Simulation summary

* rhombohedral SnGe$_{3}$S$_{2}$Te$_{2}$ [R$\bar{3}$m, no. 166]: MACE-MPA-0 (machine-learned potential) average volume per atom 24.8 Å^3/atom
* orthorhombic ordered AgTe$_{0.5}$S$_{0.5}$ [Cmc2$_{1}$, no. 36]: r2SCAN+rVV10 average volume per atom 24.2 Å^3/atom
* rhodonite (manganese(II) metasilicate): r2SCAN+U average volume per atom 11.7 Å^3/atom [expt.: volume = 11.50 Å³/atom (diffraction)]
* β-beryllium monoxide, biaxially strained by +1% in the (110) plane: r2SCAN+rVV10 average volume per atom 7.2 Å^3/atom [expt.: unstrained BeO (P42/mnm): volume = 6.97 Å³/atom (diffraction)]
* CsK5As2 [P3m1]: PBEsol average volume per atom 38.2 Å^3/atom
* orthorhombic Sr$_{2}$YMnS$_{5}$ [Cmc2$_{1}$, no. 36]: r2SCAN average volume per atom 23.9 Å^3/atom
* tetragonal RbNaCaH$_{4}$ [I4mm, no. 107]: r2SCAN average volume per atom 18.9 Å^3/atom
* tetragonal MnAu$_{4}$ [I4/mmm, no. 139]: r2SCAN average volume per atom 17.1 Å^3/atom
* triclinic MnTi$_{5}$Te$_{10}$ [P$\bar{1}$, no. 2]: r2SCAN+rVV10 average volume per atom 26.3 Å^3/atom
* monoclinic Rb$_{2}$Hg$_{3}$Br$_{8}$ [C2/m, no. 12]: r2SCAN+rVV10 average volume per atom 36.2 Å^3/atom
* Ba5SrZn4 [P4/mmm]: r2SCAN average volume per atom 39.0 Å^3/atom
* tetragonal Mo$_{2}$N (dimolybdenum nitride) [I4$_{1}$/amd, no. 141]: rev-vdW-DF2 average volume per atom 12.0 Å^3/atom [expt.: volume = 11.76 Å³/atom (diffraction)]
* PuNi5 [P6/mmm], +0.5% biaxial strain in the (0001) plane: PBEsol average volume per atom 13.1 Å^3/atom [expt.: unstrained PuNi5 (P6/mmm): volume = 13.62 Å³/atom (diffraction)]
* wurtzite AlN [P63mc], -1.5% biaxial strain in the (11-20) plane: LDA average volume per atom 10.1 Å^3/atom [expt.: unstrained AlN (P63mc): volume = 10.43 Å³/atom (diffraction)]
* trigonal Ti$_{3}$CrIn$_{2}$C$_{2}$ [P3m1, no. 156]: r2SCAN average volume per atom 14.6 Å^3/atom
* triclinic C$_{6}$H$_{10}$Br$_{2}$HgN$_{2}$S$_{4}$ [P$\bar{1}$, no. 2], under an applied pressure of 3 GPa: PET-MAD-S 1.6+D3(BJ) (machine-learned potential) average volume per atom 11.9 Å^3/atom [expt.: C6H10Br2HgN2S4 (P-1) at ambient pressure: volume = 14.02 Å³/atom (293 K, diffraction)]
* orthorhombic TaRh$_{2}$ [Cmmm, no. 65]: HSE06 average volume per atom 14.7 Å^3/atom
* tetragonal Sr$_{2}$Cu$_{2}$CoO$_{2}$S$_{2}$ [I4/mmm, no. 139]: r2SCAN (remark: doubtful: the run may have ended in a false, metastable or unconverged electronic or spin state) average volume per atom 15.6 Å^3/atom [expt.: volume = 15.68 Å³/atom (diffraction)]
* orthorhombic Cu$_{3}$AgTiTe$_{4}$ [I222, no. 23]: PBEsol average volume per atom 24.0 Å^3/atom
* tetragonal Ti$_{2}$NbIn [P4/mmm, no. 123]: r2SCAN average volume per atom 18.3 Å^3/atom
* K3Ag3Bi2 [R-3m]: r2SCAN+rVV10 average volume per atom 31.0 Å^3/atom
* tetragonal LiAgGa$_{2}$Te$_{4}$ [I$\bar{4}$, no. 82], ε_[110] = +1.2%, uniaxial: HSE06 average volume per atom 30.5 Å^3/atom
* NaTlTcCl6 [P-31c]: r2SCAN+rVV10 average volume per atom 28.3 Å^3/atom
* rhombohedral Nb$_{2}$Co$_{3}$Cu [R$\bar{3}$m, no. 166], biaxially strained by -1% in the (10$\bar{1}$0) plane: r2SCAN average volume per atom 12.5 Å^3/atom